Calculated properties

RaBa₂Cl₆ in Immm, No. 71
functional: r2SCAN0
volume: 33.6 Å³ per atom

SrLu₃Ni₂Ge₆ in P6/mmm, No. 191
functional: r²SCAN
volume: 19.7 Å³ per atom

B33 HfNi in Cmcm, No. 63, no spin
functional: r²SCAN
volume: 16.0 Å³ per atom

InGa₂PBi₂ in I-4m2, No. 119
functional: r²SCAN
volume: 29.6 Å³ per atom

AcRu2In2B in Cmcm
functional: r²SCAN
volume: 19.5 Å³ per atom

AgBiF₇ in Imma, No. 74
functional: r2SCAN+rVV10
volume: 17.0 Å³ per atom

Lu4Nb2O11 in P2
functional: r²SCAN
volume: 12.6 Å³ per atom

ZnTe in F-43m, No. 216, -0.5% biaxial strain in the (111) plane
functional: RPBE
volume: 30.6 Å³ per atom
expt.: unstrained ZnTe (F-43m): volume 28.22 Å³/atom (diffraction)

RuCu₂AlSi in P4/nmm, No. 129
functional: GGA-PBEsol
volume: 12.2 Å³ per atom

B19 VPt in Pmma, No. 51
functional: GGA-PBE
volume: 14.4 Å³ per atom
expt.: VPt (P4/mmm): volume 14.08 Å³/atom (diffraction)

TlBi in Cmcm, No. 63
functional: r2SCAN+rVV10
volume: 33.6 Å³ per atom

TaVMoC₂ in R3m, No. 160
functional: PET-OMat-S (machine-learned potential)
volume: 11.6 Å³ per atom

Mo3Ti in Pm-3n
functional: GGA-PBEsol
volume: 15.5 Å³ per atom

Bi₃Ga₂Te₃Cl₉ in P3m1, No. 156
functional: r2SCAN+D4
volume: 33.5 Å³ per atom

Cs₃Pt₂AuGe₂ in Cmcm, No. 63
functional: r2SCAN+rVV10
volume: 35.5 Å³ per atom

LuRh₃H₈ in Pm-3m, No. 221
functional: r²SCAN
volume: 7.5 Å³ per atom

LaGaO₃ in Pm-3m, No. 221
functional: r²SCAN
volume: 11.7 Å³ per atom
expt.: LaGaO3 (Pnma): volume 11.78 Å³/atom (diffraction)

HfTiNb₂Ru₄ in P4/mmm, No. 123
functional: GGA-PBE
volume: 15.9 Å³ per atom

Rb3CrN3 in P-1
functional: r²SCAN
volume: 22.1 Å³ per atom

BiUTaO₆ in Pc, No. 7
functional: r²SCAN
volume: 13.5 Å³ per atom

BaGeF₆ in R-3m, No. 166
functional: r²SCAN
volume: 13.9 Å³ per atom
expt.: volume 13.63 Å³/atom (diffraction)

WPtSi in F-43m, No. 216
functional: GGA-PBEsol
volume: 16.9 Å³ per atom

Mo₂CuAl₅ in P4/mmm, No. 123
functional: EAM (force field)
volume: 16.4 Å³ per atom

KYS₂ in R-3m, No. 166, at 6 GPa
functional: revPBE
volume: 24.1 Å³ per atom
expt.: KYS2 (R-3m) at ambient pressure: volume 25.54 Å³/atom (293 K, diffraction)